First-principles data

At the DD-PBE0 level, $\mathrm{Cu_{Al}}$ (site 2 of 2) in rhombohedral Al$_4$C$_3$ (1 of 16 replaced) (remark: doubtful: the moment doesn't fit the electron count, so bands are partly filled on this k-mesh) shows a calculated widest band gap in the vicinity of the Fermi level of 2.024 eV, a calculated HOMO-LUMO energy gap ΔE$_{HL}$ of 0.000 eV, a net spin magnetic moment per cell of 1.49 μ_B and a largest local spin magnetic moment μ$_{spin}$ of 0.250 μ_B. Experiment gives undoped Al4C3 (R-3m) a band gap of 2.3 eV (single crystal, optical absorption).
At the r2SCAN+rVV10 level, Rb2BaCdSb2 (space group Pmc21) shows a Cd–Sb nearest-neighbor distance of 3.00 Å, a Ba–Sb nearest-neighbor distance of 3.47 Å and a Rb–Sb nearest-neighbor distance of 3.48 Å.
According to DFT-r2SCAN, AgYBaS$_3$ (space group Cmcm) has a shear modulus of 28.5 GPa, a Young modulus of 72.9 GPa, a Poisson's ratio of 0.28, a calculated density of 4.87 g/cc, a B of 54.4 GPa and an A^U of 0.77.
At the DFT-r2SCAN level, Ga$_3$Lu$_5$O (space group I4/mcm) shows a calculated band gap of 0.00 eV.
According to DFT-HSE06, the (110) face of Ga$_2$SiTe (space group I$\bar{4}$2d) (outermost layer Ga, subsurface SiTe, from the bulk band edges) has a surface electron affinity of 3.66 eV.
According to r2SCAN+rVV10, C$_5$H$_{10}$ (space group P2$_1$/c) has an electron band mass of 1.30 m_e.
At the DD-r2SCANH level, Al$_2$GaP$_3$ (space group I$\bar{4}$m2) (+2% (001) biaxial strain, out-of-plane dimension fixed) shows a calculated lowest direct bandgap of 2.562 eV.
At the r2SCAN+rVV10 shifted to the HSE06 gap level, SnAu$_2$BaSeS$_3$ (space group P1) shows a calculated energy difference ΔE (absorption onset minus band gap) of 1.04 eV, a direct optical absorption onset E$_{onset}$ at 10 μm⁻¹ of 2.72 eV, an α$_{dir}$(589 nm) of 0.20 per μm and a η$_{max}$ of an ideal 0.5 μm thick solar cell (direct transitions only) of 9.3 %.